BEEF-vdW gives the (11-20) face of TlAsTe2 [R3m] (film 4.2 angstroms in thickness) a computed smallest direct gap of 1.172 eV.
HSE06 predicts that SnSi9 [I-4] has a computed smallest direct gap of 1.781 eV.
PBEsol predicts that BaAl2ZrO6 [R32] has a computed smallest direct gap of 3.104 eV.
DSH predicts that molybdenum ditelluride [P63mc] has a computed smallest direct gap of 1.451 eV. Experimentally, MoTe2 (P63/mmc) has a smallest direct gap of 1.06 eV (spectroscopic ellipsometry).
HSE12 gives the (11-20) face of LaCuS2 [P3m1] (film 6.1 angstroms in thickness) a computed smallest direct gap of 2.875 eV.
HSE06 predicts that wurtzite CdSe [P63mc] (+1.6% biaxial strain in the (11-20) plane) has a computed smallest direct gap of 1.419 eV. Measurements on unstrained CdSe (hexagonal, P63mc) find a band gap of 1.75 eV (293 K).
DD-r2SCANH gives InAlN2 [Pmn21] (uniaxially strained by +1.6% along [010], zero transverse strain) a computed smallest direct gap of 2.397 eV. In the lab, Al0.5In0.5N (alloy, wurtzite, P63mc) shows an optical gap of 2.56 eV (film, sputtered on sapphire, degenerate n-type 10^20-10^21 cm-3, Burstein-Moss shifted).
DD-r2SCANH gives Li2Mg2TlGaO6 [C2] ((001) in-plane biaxial strain of +1.5%, no out-of-plane cell relaxation) a computed smallest direct gap of 4.416 eV.
r²SCAN predicts that CsRbS [P42/mmc] has a computed smallest direct gap of 2.260 eV.
QSGW gives InAlAs2 [P3m1] a computed smallest direct gap of 1.731 eV.
MN15-L gives InGa4As5 [I-4m2] a computed smallest direct gap of 1.211 eV. Measurements on Ga0.8In0.2As (alloy, F-43m) find a band gap of 1.13 eV (film, 300 K, direct, epitaxial single crystal on (100) GaAs, n = 1e17 to 1e18 cm-3, electroreflectance).
HISS predicts that AuGaSSe [I212121] has a computed smallest direct gap of 1.253 eV and a hole mass (harmonic mean over directions) of 0.361 m_e.
HSE06 predicts that Ca4SeS2Te [Pmmm] has a computed smallest direct gap of 2.729 eV.
HISS gives gamma-silicon nitride [Fd-3m] (shear strain of +3.6% between the [001] and [110] directions) a computed smallest direct gap of 5.100 eV. When unstrained Si3N4 (γ, spinel, Fd-3m) is measured, the band gap is 5.05 eV.
TASK gives silicon dioxide [P-3m1] a computed smallest direct gap of 9.335 eV. When SiO2 (P42/mnm) is measured, the optical gap is 8.75 eV (single crystal, 290 K, optical absorption threshold).
HSEsol predicts that In2PbBr6 [R3] has a computed smallest direct gap of 2.779 eV.
evGW0@PBEsol gives GaAl3SbAs3 [R3m] a computed smallest direct gap of 1.538 eV.
HSE06 predicts that LiLaNI [R3m] (lattice fixed to that of LiLaNBr) has a computed smallest direct gap of 3.021 eV.
MVS predicts that SnPt2S4Se2 [P3m1] (+3% strain applied along the [1-100] axis) has a computed smallest direct gap of 1.242 eV.
PBEsol+D3(BJ) predicts that AgCuIn2S4 [I-42m] (shear strain of +3.38% between the [001] and [110] directions) (remark: doubtful: the gap is so narrow that the bands may be crossed or inverted) has a computed smallest direct gap of 0.117 eV.
HSE06+D3(BJ) gives C6H6F8O6 [C2/c] a computed smallest direct gap of 6.705 eV.
HSE06+D3 predicts that a two-dimensional (2D) nanosheet of CdI2-type calcium iodide (4-layer) has a computed smallest direct gap of 5.337 eV.
PBEsol predicts that Sr2Ta2O7 [C2/m] (on the lattice of Sr2Bi2O7) has a computed smallest direct gap of 4.282 eV. When unstrained Sr2Ta2O7 (Cmcm) is measured, the band gap is 4.6 eV (powder).
PBEsol predicts that HfGe2TiO8 [Imm2] has a computed smallest direct gap of 1.599 eV.
HSE06+D3 gives C8H6N2S6 [P21/c] a computed smallest direct gap of 1.469 eV.
TM predicts that the (1 0 0) face of MgCdZn3Te5 [Imm2] (film 8.8 angstroms in thickness) has a computed smallest direct gap of 1.928 eV.
r2SCANh predicts that MgHg2Zn3O6 [P3m1] has a computed smallest direct gap of 0.585 eV.
HSE06 gives CsRbH2Br4 [I422] a computed smallest direct gap of 5.559 eV.
r2SCANh predicts that KNa2Au3BiSb [R3m] has a computed smallest direct gap of 0.799 eV.
PBEsol gives Ga2GeTe [I-42d] a computed smallest direct gap of 0.237 eV.
HSE06 gives CsHO [Pnma] a computed smallest direct gap of 5.270 eV.
r²SCAN gives Mg3S2Se [R3m] a computed smallest direct gap of 3.501 eV.